barium zirconium oxide (BaZrO3) (P6_3/mmc, hexagonal) by r2SCAN → volume 16 Å³ per atom; vs experiment: BaZrO3 (Pm-3m): volume 14.73 Å³/atom (diffraction)
ZnHgI4 (C2/c, monoclinic) by vdW-DF-cx → volume 38 Å³ per atom
Os2RbO6 (Fd-3m, cubic) by PBE → calculated band gap 0.0 eV; vs experiment: band gap 0 eV (a metal, no gap)
FeYLiH6 (F-43m, cubic) by r2SCAN → calculated least direct gap 2.23 eV
ReMnF6 (I4/m, tetragonal) by r2SCAN+U → volume 16 Å³ per atom
CdNiCs2H6 (Fm-3m, cubic) by r2SCAN+rVV10 → density 4.44 g/cm³, energy above competing phases 72 meV/atom, cohesive energy 2.36 eV/atom
HfBrCl (C2/m, monoclinic) by r2SCAN+rVV10 → volume 23 Å³ per atom
ZrAsTe (Pnma, orthorhombic) by r2SCAN → calculated band gap 0.0 eV